formula, space group, case, functional, remark, result, experiment
CdCuAgSiSe4, I-4, "Ag-site Sr, at the chemical potential limit most favorable to the defect", r2SCAN with HSE06 band edges, -, ΔEf(q = +1) with the Fermi energy at the VBM 0.88 eV; ΔEf(q = 0) with the Fermi energy at the VBM 2.23 eV, -
Mg2Y, I4/mmm, -, OFR2, -, volume 25 Å3/atom, Mg2Y (P63/mmc): volume 25.65 Å³/atom (diffraction)
Rh3IrMo8Nb4, Cm, -, TM, -, DOS near EF (about ±0.4 eV) 1.088 states/eV per atom, -
Cu3Pt2, R-3m, -, r²SCAN, "metallic, and in good metals electrons carry most of the heat", Pugh ratio (K/G) 2.63; longitudinal sound velocity 4.63 km s⁻¹; vt 2.33 km s⁻¹; average sound velocity 2.61 km s⁻¹; Debye temperature TD 328 K; minimum lattice thermal conductivity κ_min 0.92 W/mK, -
Sn9Sb6OSe2, P1, -, r²SCAN, -, B0 33 GPa, -
Ag3GeCl2F6, C2/m, -, r²SCAN, -, PDOS(EF) of silver 4d orbitals per eV per atom of Ag 0.63; PDOS(EF) of germanium 4s orbitals per eV per atom of Ge 0.001; PDOS(EF) of germanium 4p orbitals per eV per atom of Ge 0.004; PDOS(EF) of chlorine 3p orbitals per eV per atom of Cl 0.62; PDOS(EF) of fluorine 2p orbitals per eV per atom of F 0.049, -
FeLiI4, I-4, -, LAK, not the ground state, largest local spin magnetic moment μ_spin 3.762 μB, -
Ir7Y4Si6, Im-3m, -, r²SCAN, -, plasma frequency 2.61 eV; rms band velocity at the Fermi level 3.40 ×10⁵ m/s; λ × ρ0 26.0 ×10⁻¹⁶ Ω m², -
MgTlF3 fluoroperovskite, -, -, HSE, -, calculated energy gap 5.2 eV, -
sillimanite (Al2SiO5), -, valence-band holes, r2SCAN + spin-orbit coupling, -, Seebeck coefficient S at T = 300 K and doping concentration 1e+18 cm⁻³ 730 μV K⁻¹; Seebeck coefficient S at T = 300 K and doping concentration 1e+19 cm⁻³ 532 μV K⁻¹; Seebeck coefficient S at T = 300 K and doping concentration 1e+20 cm⁻³ 334 μV K⁻¹; Seebeck coefficient S at T = 300 K and doping concentration 1e+21 cm⁻³ 148 μV K⁻¹, -
Ce3Cs2S6, C2/m, -, r2SCAN+rVV10, -, magnetisation μ0M 0.064 T; spin polarization at the Fermi level 100 %, -
ThNa2P2, P-3m1, -, LDA+SOC, without LO-TO splitting, top zone-centre optical mode 263 cm-1, -
AlAu2Mg, P4/mmm, -, r²SCAN, -, mean Bader atomic volume of magnesium 5.8 Å^3; mean Bader atomic volume of gold 27.3 Å^3; mean Bader atomic volume of aluminum 6.8 Å^3, -
Pd2Ba2K, P63/mmc, nonmagnetic calculation, r²SCAN, -, ΔEf -0.3 eV/atom, -
HfTiSbP, P-6m2, -, r²SCAN, -, DOS(EF) (with SOC) 0.28 per eV per atom, -
BiNiPt6, P4/mmm, -, HSE03, doubtful, volume 16 Å3/atom, -
1T-HfTe2, P-3m1, -, BEEF-vdW, doubtful, DOS near EF (about ±0.4 eV) 0.239 states/eV per atom, -
weberite-type TaLa3O7, Cmcm, -2% uniaxial deformation along [010], r²SCAN, -, unit-cell edge length a 11.28 Å; cell parameter along the b axis 7.428 Å; unit-cell parameter c 7.783 Å; ρ 7.230 g/cm^3; average nearest-neighbor distance ⟨dNN⟩ 2.153 Å; shortest Ta–X distance (X in the first shell) 1.988 Å, -
GaNbTaC, P63mc, -, r²SCAN, -, stiffness matrix element C11 338 GPa; stiffness matrix element C12 102 GPa; stiffness matrix element C13 151 GPa; stiffness matrix element C33 311 GPa; stiffness matrix element C44 147 GPa, -
SrSiN2, C2/c, -, r²SCAN, -, hull distance 41 meV atom⁻¹; cohesive energy 5.36 eV/atom; ρ 4.63 g/cm^3, -
C13H10O4S2, P21/m, -, HSE, -, "calculated smallest direct band-gap energy Eg,dir 3.06 eV; calculated band-gap energy (incl. SOC) 3.06 eV", -
Ga8Ag2Pd, C2/m, -, r²SCAN, -, CIELAB lightness L* 90; CIE 1976 a* coordinate -1; CIELAB yellow-blue coordinate b* 1; chroma in the CIE L*a*b* colour space 1, -
SrMoB2O6, R-3, -, r2SCAN+U, -, electric field gradient (EFG) Vzz at oxygen nuclei -6.79 ×10²¹ V/m²; O-site field-gradient asymmetry parameter 0.87; magnitude of the O quadrupole coupling constant 4.20 MHz; highest nuclear quadrupole resonance frequency of oxygen 1.14 MHz, -
ZrRhNaO4, Imma, Na-site Er, HSE, 4f levels left out, (2+/0) defect level above the top of the valence band 1.58 eV; (2+/0) defect level below the bottom of the conduction band 1.50 eV; (0/1-) defect level above the top of the valence band 2.00 eV; (0/1-) defect level below the bottom of the conduction band 1.08 eV, -